First-principles data

r2SCAN+rVV10 shifted to the HSE06 gap gives Fr2K5O2Cl3 (I4/mmm) a calculated absorption onset energy minus bandgap of 0.11 eV, a direct-transition absorption onset at α = 10 × 10⁴ cm⁻¹ of 5.33 eV, a direct absorption coefficient at 589 nm of 0.00 per μm and an ideal solar cell efficiency for a 0.5 μm thick absorber with direct absorption only of 14.6 %. r2SCAN predicts that CaYCuTe2S (Cmcm) has an electron band mass of 0.53 m₀. optB86b-vdW gives Ni2Ru4NbTa (No. 139) a formation enthalpy of -0.22 eV/atom. r2SCAN gives Zr2TeSe (No. 74) a mean interatomic distance between tellurium and its 6 nearest neighbouring atoms of 3.099 angstrom. In the lab, PdRb2C2 (P-3m1) shows a smallest direct gap of 2.77 eV (powder, diffuse reflectance) and an optical gap of 2.77 eV (at the absorption edge's inflection point, at an unstated temperature, by diffuse reflectance, on a powder). HSE06 predicts that PdRb2C2 (No. 164) has a calculated direct gap Eg^dir of 2.42 eV and a calculated SOC-corrected band gap of 2.34 eV. HSE06 gives a (100) film of ZnNiRh4 (slab thickness of about 13 Å, surface indexed in the ordered cell) a N(E) within ~0.2 eV of EF of 0.749 states/eV per atom. r2SCAN with HSE06 band edges gives Al(Si) in SrSiO3 (No. 2) (Wyckoff position 2i (0.04, 0.02, 0.7)) a 300 K emission peak width (FWHM) for capture of a CBM electron by the 0 charge state of 0.72 eV. rVV10 predicts that Ca6SO2Cl6 (No. 162) has a formation enthalpy of -2.64 eV/atom. HISS gives HgCdSTe (No. 160) (-1.2% isotropic strain within the (10-10) plane) an average volume per atom of 29.4 A^3/atom. r2SCAN gives CrH2 (I4/mmm) an unscreened Drude plasma energy of 2.55 eV, a smallest principal value of unscreened ħω_p of 2.44 eV, a lowest bulk plasmon energy of 7.40 eV, an αs (opaque sample) of 54 %, a light transmittance τv of a 10 nm layer of 31 % and a width of the photon-energy range with hyperbolic dispersion of 0.00 eV. r2SCAN+rVV10 predicts that CaTe(100) on top of hexagonal MoS2(0001) has a work of separation per unit area of 0.316 J/m², a minimum atom–atom distance between film and substrate of 3.44 angstrom and an interface dipole barrier of -0.197 eV. r2SCAN+U+rVV10 shifted to the HSE06 gap predicts that CoPbCa2Cl8 (No. 10) has a static refractive index n(0) of 1.82, a high-frequency relative permittivity of 3.31, a RI at 589 nm of 1.86, a double refraction at long wavelengths of 0.067, a Δn at 589 nm of 0.074 and an Abbe value of 32. HSE06 predicts that Al(Ge) in GeO (No. 29) has a (+/0) thermodynamic transition level above the valence band edge of 0.92 eV, a (+/0) thermodynamic transition level below the conduction band edge of 1.79 eV, a (0/−) thermodynamic transition level above the valence band edge of 1.45 eV and a (0/−) thermodynamic transition level below the conduction band edge of 1.26 eV. mBEEF gives ZnCdMg2Te4 (No. 160) an electron band mass of 0.17 m₀. r2SCAN+rVV10 predicts that Pd2PTe2 (P63/mmc) has a ρλ along the worst axis of 13.6 ×10⁻¹⁶ Ω m². PBEsol+DMFT gives Al5Rh6Ti (010) (No. 65) (6.3 Å thick) a largest persistent d-electron local moment in the paramagnet of 0.096 μ_B, a max. d-shell μ_inst of 1.501 μ_B and a QP mass enhancement of 1.084.